First-principles data

Q: What does r2SCAN shifted to the HSE06 gap give for Pb2SeO4F2 [#15]?
A: The n at 589 nm along the indicatrix axis 4° from the crystallographic c axis is 1.96, the index of refraction along b at a wavelength of 589 nm is 1.96 and the index of refraction at 589 nm approximately perpendicular to the bc-plane is 2.00.

Task: estimate the r2SCAN result for Zn6Hf2Y [#191].
Answer: average Bader volume of Y 15.3 Å³, average Bader volume of Hf 16.3 Å³ and average Bader volume of Zn 18.2 Å³

Task: estimate the HSE06 result for the Ge-vacancy pair (GeSi–VSi) in 4H-SiC [#186] (remark: Ge_Si–v_Si can rearrange into a lower defect; shallow levels aren't counted).
Answer: most negative thermodynamically stable charge state -3 e

Q: What does PET-OMat-S (machine-learned potential) give for B1 InP (-0.75% uniaxial strain along [111])?
A: The atomic volume is 21 A^3/atom.
In experiments on unstrained InP (F-43m), the volume is 25.27 Å³/atom (diffraction).

Q: What does r2SCANh give for Au6Tl4Se5 [#190]?
A: The calculated bandgap is 1.8 eV.

Q: What does PBEsol give for MnCuAs [#129] (-3% biaxial strain in the (001) plane, other dimensions held) (remark: not the ground state)?
A: The magnetic moment is 0.7 μB/atom.

Task: estimate the r2SCAN result for Ag6Mg3Ge4O12 [C2/m].
Answer: E_form -1.6 eV atom⁻¹

Q: What does HSE06 give for FeAg2SrF8 [#10]?
A: The max abs(m) in Fe atomic spheres is 4.12 μ_B, the max abs(m) in Ag atomic spheres is 0.33 μ_B and the max abs(m) in F atomic spheres is 0.12 μ_B.

Q: What does r2SCAN give for LiYCu2Ge2 [P-3m1]?
A: The London magnetic penetration depth of the defect-free crystal (r2SCAN plus any SOC correction) is 43 nm, the intrinsic coherence length ξ0 (r²SCAN, SOC-corrected where applicable) is 3032 nm, the λep⟨(ħω)²⟩ in r²SCAN, including any correction for spin–orbit coupling is 127 meV² and the logarithmic moment ω_log of the Eliashberg spectral function at the r2SCAN level, after any spin-orbit correction is 14.6 meV.

Task: estimate the r2SCAN result for the (111) surface plane of GaCo6Ta [#225].
Answer: surface formation energy 2.0 J m-2

Q: What does r2SCAN give for W3Eu2O12 [#15]?
A: The second-order elastic constant C44 is 33.3 GPa, the second-order elastic constant C55 is 25.0 GPa, the second-order elastic constant C66 is 41.7 GPa, the second-order elastic constant C15 is 3.7 GPa, the second-order elastic constant C25 is 5.3 GPa and the second-order elastic constant C35 is -12.2 GPa.

Task: estimate the r2SCAN+rVV10 result for HfMo2Se4Te2 [Cm].
Answer: density of states within about 0.2 eV of the Fermi energy 0.441 states/eV per atom